- zinc blende aluminium phosphide: DFT (LDA) static dielectric constant 10; vs lab value: static permittivity 9.8 (zincblende, 298 K)
- iridium (Ir): DFT (PBEsol) theoretical density 22.73 g cm⁻³, average nearest-neighbor distance 2.708 Å, lattice constant a 3.830 Å, mean distance between the iridium site and the 12 closest atoms 2.708 Å; vs lab value: density 22.4 g/cm³ (fcc, 293 K), a = 3.83 Å
- NeVOF2 (P4mm): DFT (r2SCAN) highest magnetic moment on any atom 0.72 Bohr magnetons, magnetization 0.00 T, energy of the lowest non-ferromagnetic order relative to the ferromagnetic state -27 meV per magnetic atom
- ZnAu (Pm-3m), same cell size and shape as CuZn: DFT (PBEsol) average nearest-neighbor distance 2.516 Å, mean distance between the gold site and the 8 closest atoms 2.516 Å
- YLuSb2 (R-3m): DFT (r2SCAN) bulk resistivity at room temperature 22 μΩ cm
- InB3P4 (P-4m2): GFN1-xTB (tight binding) V/N 15 Å³/atom
- Sn2HgBr6 (C2/m): r²SCAN+rVV10 theoretical density 5.73 g cm⁻³, formation energy with respect to competing phases 6 meV per atom, cohesive energy 2.57 eV atom⁻¹
- lutecium (Lu) (P63/mmc), uniaxial [0001] strain of +2%: DFT (PBEsol) lattice constant a 3.432 Å, c-axis length 5.455 Å, theoretical density 10.44 g cm⁻³, average nearest-neighbor distance 3.371 Å, shortest Lu–X distance (X in the first shell) 3.371 Å, largest Lu–ligand distance in the first coordination shell 3.432 Å; vs lab value: unstrained Lu (P63/mmc): a = 3.505, c = 5.549 Å, density 9.85 g/cm³ (at STP)
- cupric sulfide (CuS) (R-3m): r²SCAN+rVV10 E_f -0.2 eV atom⁻¹; vs lab value: CuS (covellite, P63/mmc): formation enthalpy -53.1 kJ/mol, or -0.275 eV/atom (298.15 K)
- bismuth oxyselenide (Bi2O2Se) (I4/mmm): PBE+D4 m_e* 0.16 m₀; vs lab value: electron mass 0.17 m_e (tetragonal anti-ThCr2Si2 type, single crystal, in the basal plane, Shubnikov-de Haas)
- sodium ferrite (NaFeO2) (Fd-3m): r²SCAN+U smallest energy separation to the next band among states near the valence band maximum 0.01 eV, lowest hole effective mass in any crystal direction 2.68 m₀, largest principal effective mass of holes 2.68 m₀, VB1–VB2 splitting at the VBM 0.19 eV, energy separation between the CBM and the opposite-spin conduction band edge 0.00 eV, magnitude of the exchange splitting of the valence band edge 0.00 eV
- rock salt lead(II) selenide (Fm-3m), uniaxial [001] strain of +2.4%: DFT (PBEsol) min. optical phonon freq. at Γ (imag. as negative) -25.39 cm⁻¹
- K3BP2 (P42/mnm), gap: HSE06: the Bethe-Salpeter equation (on r²SCAN's bands) S_1 exciton binding energy (BSE) 0.742 eV, energy separation from S_1 to the first bright excitonic state 542 meV, total oscillator strength per unit volume of the lowest-energy bright exciton 2.37 per nm³, f_osc (first bright exciton, optimal polarization) 3.6 per nm³, E(S_1) − E(T_1) 421.2 meV
- 4H-zinc(II) sulfide: r²SCAN+rVV10 net spin moment 0.0 μ_B/atom
- BaIn2As2 (P63/mmc): DFT (r2SCAN) theoretical density 5.66 g cm⁻³, formation energy with respect to competing phases -14 meV per atom, cohesive energy 3.32 eV atom⁻¹, DOS at the Fermi level 0.00 per eV per atom
- IrAgS2 (R3m): DFT (r2SCAN) net spin moment 0.0 μ_B/atom